When PaMnSi2 (P21/m, monoclinic) is calculated with r2SCAN meta-GGA, the formation energy is -0.5 eV/atom. When RbLuTe2 (P63/mmc, hexagonal) is calculated with r2SCAN meta-GGA, the calculated band gap is 1.8 eV. When LiMg3In2 (P-62m, hexagonal) is calculated with r2SCAN meta-GGA, the net spin moment is 0.0 μB per atom. When In2GeSiO7 (Cm, monoclinic) (uniaxial [010] strain of -2%) is calculated with HSE06@PBE, the calculated band gap is 4.2 eV. We ran DFT (PBEsol) on LaRu2P2 (I4/mmm, tetragonal) and found that its electron-phonon resistivity at 300 K is 36 μΩ·cm. As measured, LaRu2P2 (I4/mmm) has a resistivity of 110 μΩ cm (in the basal plane, 300 K, as recorded in the Material Properties Open Database). When Cs2Hg2ZnPo4 (C222, orthorhombic) is calculated with HSE06 hybrid DFT, the calculated min. direct gap is 0.22 eV. We ran DFT (PBEsol) on CaPb3Se4 (Pm-3m, cubic) (remark: doubtful: the gap is so narrow that the bands may be inverted) and found that its average electron effective mass is 0.09 m_0. We ran r2SCAN meta-GGA on NaLi2AgSe2 (Ibam, orthorhombic) and found that its volume is 22 Å3/atom.